r2SCAN gives monoclinic Ir$_3$Te$_4$Se$_2$ [No. 12] a states at the Fermi level of 0.39 per eV per atom.
r2SCAN predicts that trigonal NaSrNb$_3$Te$_3$O$_{18}$ [No. 164] has a density of 5.02 g/cm³, an energy above competing phases of 53 meV/atom and a cohesive energy of 5.08 eV/atom.
PBEsol predicts that orthorhombic YSc$_2$Rh$_3$Ni$_3$In$_3$ [No. 44] has a formation energy of -0.57 eV/atom.
r²SCAN+rVV10 predicts that monoclinic La$_3$SiPI$_2$ [No. 11] has a net magnetic moment of 0.00 μB/atom.
HSE06 gives orthorhombic Rh$_5$Sb$_3$ [No. 65] a lowest optical phonon at the zone centre (negative if imaginary) of -76.41 cm⁻¹.
r2SCAN predicts that tetragonal HfNiPt$_2$ [No. 123] has an elastic constant (C11) of 347 GPa, an elastic constant (C12) of 175 GPa, an elastic constant (C13) of 173 GPa, an elastic constant (C33) of 360 GPa, an elastic constant (C44) of 124 GPa and an elastic constant (C66) of 143 GPa.
r2SCAN predicts that behoite (Be(OH)$_2$) has a volume of 7.3 Å³/atom. When Be(OH)2 (P212121) is measured, the volume is 7.38 Å³/atom (diffraction).
PBEsol gives a neutral O vacancy (4-fold site) in CaTiO3 [Imma] (40-atom cell) (remark: doubtful: the moment doesn't fit the electron count, so bands are partly filled on this k-mesh) a computed widest gap near the Fermi level of 2.152 eV and a computed gap between filled and empty levels of 0.000 eV. In experiments on undoped CaTiO3 (orthorhombic, Pnma), the band gap is 3.6 eV.
r²SCAN with HSE06 band edges gives Cl on O's site in Lu2Mo3O12 [Pbcn] (site 8d at 0.17 0.36 0.21) a unpaired electrons (charge +1) of 0.00 and a unpaired electrons (charge 0) of 1.
r²SCAN with HSE06 band edges predicts that Sm on La's site in LaZnPO [P4/nmm] (in the growth that favours it most) has a formation energy with Fermi level at valence band top (charge 0) of 0.21 eV.
r2SCAN gives tetragonal Ag$_2$MgInS$_4$ [No. 82] a mean Bader charge (Ag) of 0.48 e, a mean Bader charge (Mg) of 1.67 e, a mean Bader charge (In) of 1.34 e and a mean Bader charge (S) of -0.99 e.
r2SCAN predicts that tetragonal Ca$_2$MgCu$_3$Ga$_4$ [No. 115] has a bulk modulus of 69 GPa.
PET-MAD-S 1.6 (machine-learned potential) gives cubic Cs$_2$SnF$_6$ [No. 225] a longitudinal speed of sound in a polycrystal of 3.148 km/s, a transverse speed of sound in a polycrystal of 2.071 km/s and an elastic Debye temperature of 243.6 K.
r2SCAN gives orthorhombic ZrPS [No. 71] a volume of 18.1 Å³/atom.
r2SCAN predicts that Ru2Zn3 [P4132] has an interband ε2 (3 eV) of 19 and an interband ε2 (5 eV) of 12.
r²SCAN+U gives trigonal RbFeMo$_2$O$_8$ [No. 164] a field gradient Vzz (Rb) of -4.64 ×10²¹ V/m², a field gradient's asymmetry (Rb) of 0.00, a quadrupole coupling size (Rb) of 15.0 MHz, a highest NQR line (Rb) of 7.49 MHz, a field gradient Vzz (Fe) of -0.60 ×10²¹ V/m² and a field gradient's asymmetry (Fe) of 0.02.
PBEsol gives cubic FeCo$_7$ [No. 225] (biaxial ε$_∥$ = +2%, (001) plane) an energy relative to the unstrained cell of 6.577 meV/atom and a mean in-plane stress, positive in tension of 4.751 GPa.
r²SCAN+U shifted to the HSE06 gap gives rhombohedral ScTiV$_2$O$_6$ [No. 146] a refractive index at long wavelengths of 2.70, an electronic permittivity of 7.31, a refractive index at 589 nm of 3.22, a birefringence at long wavelengths of 0.173, a birefringence at 589 nm of 0.812 and an onset of direct absorption at 1 per μm of 1.47 eV.
PET-OMat-S (machine-learned potential) gives tetragonal Ni$_2$CuPb [No. 139] (remark: without LO-TO splitting) a highest zone-center phonon frequency of 206 cm-1.
r2SCAN gives orthorhombic VFe$_4$Rh [No. 65] an interband ε2 (3 eV) of 25 and an interband ε2 (5 eV) of 6.7.
r2SCAN predicts that orthorhombic Zr$_3$NiIr$_2$GaAl$_2$ [No. 38] has an elastic constant (C44) of 80.8 GPa, an elastic constant (C55) of 101 GPa and an elastic constant (C66) of 103 GPa.
r2SCAN predicts that orthorhombic RuNb$_{15}$N$_{16}$ [No. 42] has a shear modulus of 192 GPa and a Young's modulus of 481 GPa.
PBEsol predicts that orthorhombic LiSi$_2$P$_3$ [No. 44] (applied [001]–[100] shear of +1.5%) (remark: without LO-TO splitting) has a highest zone-center phonon frequency of 518 cm-1.
r2SCAN gives orthorhombic SrY$_2$S$_3$ [No. 71] a daylight through a 10 nm film of 88 %, a width of hyperbolic range of 0.00 eV and a mean interband ε2 from 800 to 2500 nm of 7.4.